DFT results

Sr0.7Sc0.3O1.15 on a GaN substrate was studied in r²SCAN with hybrid band edges (remark: a learned potential made the glass), where its hole barrier height equals 0.034 eV.

Within HSE06+SOC, GaN/Al0.1875Ga0.8125N on GaN(10−10) is found to have a ΔEc (Al0.1875Ga0.8125N relative to GaN) of 0.183 eV, a calculated band gap Eg of GaN of 3.22 eV and a calculated band gap Eg of Al0.1875Ga0.8125N of 3.50 eV.

Within r²SCAN, ZrTi2Ru [No. 123] is found to have an interband part of Im ε(ω) at a photon energy of 0.5 eV of 58, an interband part of Im ε(ω) at a photon energy of 0.75 eV of 41, an interband part of Im ε(ω) at a photon energy of 1 eV of 32, an interband part of Im ε(ω) at a photon energy of 1.25 eV of 33, an interband part of Im ε(ω) at a photon energy of 1.5 eV of 35 and an interband part of Im ε(ω) at a photon energy of 2 eV of 27.

BaCaSb [No. 129] was studied in GGA-PBEsol, where its G_Hill equals 7.35 GPa, its VRH-averaged elastic modulus E equals 20.39 GPa, its elastic stiffness c11 equals 46.25 GPa, its elastic stiffness c12 equals 20.65 GPa, its elastic stiffness c13 equals 21.03 GPa and its elastic stiffness c33 equals 55.45 GPa.

Within evGW0@r²SCAN, GaAl2P2Sb [No. 44] (on the lattice of GaAl2P2As) is found to have a calculated lowest direct bandgap of 1.677 eV.

MgFe2PdO6 [No. 146] was studied in HSE06, where its calculated direct band gap equals 2.49 eV.

Within HISS+SOC, Hf2PS2 [No. 166] is found to have a calculated bandgap of 0.00 eV.

Within HSE06, Cs2PbV2O7 [R-3m] is found to have a calculated direct band gap of 4.50 eV, a calculated electronic band gap Eg with SOC included of 4.30 eV and a calculated lowest direct energy gap with spin–orbit effects of 4.34 eV.

Na2PbSnF6 [No. 146] was studied in r²SCAN, where its conduction-band effective mass equals 0.70 m0.

Pm-3m VRh3(110) on I-42d CuAlS2(110) was studied in r²SCAN+rVV10, where its shortest interatomic distance across the interface equals 2.33 Å and its dipole-induced potential shift at the interface equals -0.786 eV.

Within r²SCAN, Pd7Pt2Bi2 [No. 44] is found to have a minimum palladium–platinum bond distance d_min of 2.74 Å, a closest Pd–Pd contact distance of 2.76 Å and a minimum palladium–bismuth bond distance d_min of 2.77 Å.

K2SrTh2Mo6O24 [No. 2] was studied in r²SCAN, where its 3p-projected electron count per K site in the occupied bands equals 6.0, its centre of gravity of the occupied K 3p states with respect to the top of the valence band equals -11.33 eV, its 6d-projected electron count per Th site in the occupied bands equals 1.3, its centre of gravity of the occupied Th 6d states with respect to the top of the valence band equals -3.39 eV, its 5f-projected electron count per Th site in the occupied bands equals 0.6 and its centre of gravity of the occupied Th 5f states with respect to the top of the valence band equals -2.16 eV.

Mg2PbSe2Te [No. 36] was studied in HSE06, where its calculated bandgap equals 2.33 eV.

Within TASK, ZrSi2C3 [No. 44] is found to have a directionally averaged hole effective mass (harmonic mean) of 0.696 m0.

Experimentally, TlSbP2Se6 (P21) has a band gap of 1.68 eV (powder, diffuse reflectance). TlSbP2Se6 [No. 4] was studied in r²SCAN+rVV10, where its calculated direct band gap equals 1.73 eV and its calculated electronic band gap Eg with SOC included equals 1.60 eV.

Within r²SCAN, Ca2CoNi3As4 [No. 115] (remark: metallic, and in good metals electrons carry most of the heat) is found to have a bulk/shear modulus ratio of 2.23, a longitudinal sound velocity of 5.21 km/s, a speed of sound (transverse waves) of 2.76 km/s, a mean sound velocity vm of 3.08 km/s, a Debye temp. of 363 K and a minimal lattice thermal conductivity (k_min) of 0.93 W m⁻¹ K⁻¹.

Within r²SCAN+rVV10, C8H20Cl4O6Tc [No. 43] is found to have a mean atomic volume of 10.1 Å3/atom.

Sr2Hf3S8 [No. 12] was studied in r²SCAN+rVV10, where its mh* (8° from c) equals 1.2 m0, its hole effective mass along b equals 1.5 m0 and its effective hole mass along a direction tilted 8° from the normal to the b–c plane equals 4.1 m0.

Within r²SCAN, Sr7H12Br2 [No. 174] (at 300 K) is found to have a frequency at 50% cumulative lattice thermal conductivity for 100 nm grains of 68 cm^-1 and a frequency at 90% cumulative lattice thermal conductivity for 100 nm grains of 122 cm^-1.

Within r²SCAN+rVV10 shifted to the HSE06 gap, K2NdAcTe4 [P2/m] (remark: 4f levels left out) is found to have a calculated energy difference ΔE (absorption onset minus band gap) of 0.52 eV, a threshold energy for direct absorption of 10 per micrometer of 2.85 eV, a coefficient of direct absorption for 589 nm light of 0.00 per μm and an ideal solar conversion efficiency of a 0.5 micron thick PV cell without phonon-assisted absorption of 8.9 %.

Within r²SCAN+rVV10 with HSE06 band edges, half-Heusler NbFeSb (100) on delafossite CuCrO2 (1-102) is found to have a ΔEv (NbFeSb relative to CuCrO2) of 0.980 eV and a ΔEc (NbFeSb relative to CuCrO2) of -1.02 eV.

CaAg2 [No. 227] was studied in r²SCAN, where its Bader partial charge averaged over Ca sites equals 1.36 e and its Bader partial charge averaged over Ag sites equals -0.68 e.

Within r²SCAN+rVV10, Al(NO3)(SeO4)·7H2O [P-1] is found to have a minimum hydrogen–oxygen bond distance d_min of 0.97 Å, a minimum nitrogen–oxygen bond distance d_min of 1.25 Å, a minimum selenium–oxygen bond distance d_min of 1.65 Å and a minimum aluminum–oxygen bond distance d_min of 1.86 Å.

Ti2PdZn [I4/mmm] was studied in r²SCAN (remark: metallic, and in good metals electrons carry most of the heat), where its electronic thermal conductivity at 300 K from the Wiedemann–Franz law (PBEsol) equals 31 W m⁻¹ K⁻¹, its bulk/shear modulus ratio equals 3.05, its longitudinal sound velocity equals 5.17 km/s, its speed of sound (transverse waves) equals 2.47 km/s, its mean sound velocity vm equals 2.78 km/s, its Debye temp. equals 332 K and its minimal lattice thermal conductivity (k_min) equals 0.91 W m⁻¹ K⁻¹.

Within r²SCAN with HSE06 band edges, an Y self-interstitial (Y_i) in orthorhombic yttrium(III) fluoride is found to have a ZPL for capture of a valence-band hole (initial charge state +2) of 6.78 eV, a reorganisation energy λ for hole capture by a centre of charge +2 of 1.72 eV, a ⟨ħω⟩ (h⁺ capture, initial q = +2) of 43 meV, a lower bound on the Huang–Rhys factor S for hole capture in charge state +2 of 40.4, a classical hole capture barrier (q = +2) of 3.73 eV and an emission peak energy for radiative hole capture in charge state +2 of 5.06 eV.

When Ge3N4 (phase not stated) is measured, the static permittivity is 6.5 (film). cubic spinel trigermanium tetranitride was studied in r²SCAN, where its static εr equals 14.8.

Within GAM, Hf2ZrSiSe8 [No. 111] is found to have a median optical transition energy of 2.535 eV.

Within HISS+SOC, LaThN2I [No. 11] is found to have a lowest optical phonon frequency at Γ (imaginary shown as negative) of 33.92 cm^-1.

SrPdSi [No. 198] was studied in r²SCAN+SOC (remark: The undoped crystal's own electrons and holes change the coefficient by 10 μV/K or more up to 10²¹ per cm³ at 300 K, up to 10²¹ at 600 K and up to 10²¹ at 900 K, and the second set's often at heavier doping and lower temperature too. Those values hang on the overlap, and on giving electrons and holes the same relaxation time. HSE06 gives these bands no gap), where its thermoelectric power of the undoped crystal at 300 K equals 9 μV K⁻¹, its thermoelectric power of the undoped crystal at 600 K equals 19 μV K⁻¹ and its thermoelectric power of the undoped crystal at 900 K equals 28 μV K⁻¹.

Within HSE06, Zn-vacancy-assisted migration of Zn-site Cd in zinc telluride (ZnTe) (zinc-blende, -2 charge state) (remark: this method missed its lab check) is found to have an energy barrier for migration in three dimensions of 1.39 eV.

Within MS-PBEl, Ti4RuPd [No. 123] (-2% biaxial strain in the (001) plane) is found to have a strain energy per atom of 11.88 meV per atom and an average in-plane stress (σxx + σyy)/2 (tensile > 0) of -4.933 GPa.

Within HSE06, CuZnTi(PO4)3 [No. 161] is found to have a calculated bandgap of 2.34 eV.